According to r²SCAN, YTiB4 (P6/mmm) has a cell volume per atom of 10.2 Å³ per atom.

At the r²SCAN+U level, K2CoPdF6 (P-1) shows a cell volume per atom of 14.7 Å³ per atom.

In experiments on InAs (F-43m) at ambient pressure, the volume is 27.79 Å³/atom (diffraction). According to LDA, ZB InAs (external pressure of 1.5 GPa) has a cell volume per atom of 27.0 Å³ per atom.

At the GGA-PBE level, Mg4AuBi2Sb3 (No. 6) shows a cell volume per atom of 30.9 Å³ per atom.

According to r²SCAN, RbKPd (No. 216) has a cell volume per atom of 41.5 Å³ per atom.

Experiment gives LaS (Fm-3m) a volume of 25.08 Å³/atom (diffraction). At the PET-OMAD-S (machine-learned potential) level, rock-salt LaS (Fm-3m) shows a cell volume per atom of 24.7 Å³ per atom.

According to r²SCAN, NaLiZnO2 (No. 12) has a cell volume per atom of 11.5 Å³ per atom.

At the r²SCAN level, UTeO6 (R-3) shows a cell volume per atom of 14.5 Å³ per atom.

At the GGA-PBE level, WGeC2 (No. 115) shows a cell volume per atom of 13.1 Å³ per atom.

Experiment gives YCd2 (P-3m1) a volume of 24.09 Å³/atom (diffraction). At the r²SCAN level, YCd2 (No. 123) shows a cell volume per atom of 24.4 Å³ per atom.

According to r²SCAN+U, Mn3Si2F6 (No. 166) has a cell volume per atom of 15.1 Å³ per atom.

At the r²SCAN level, U5Si3O (No. 193) shows a cell volume per atom of 20.1 Å³ per atom.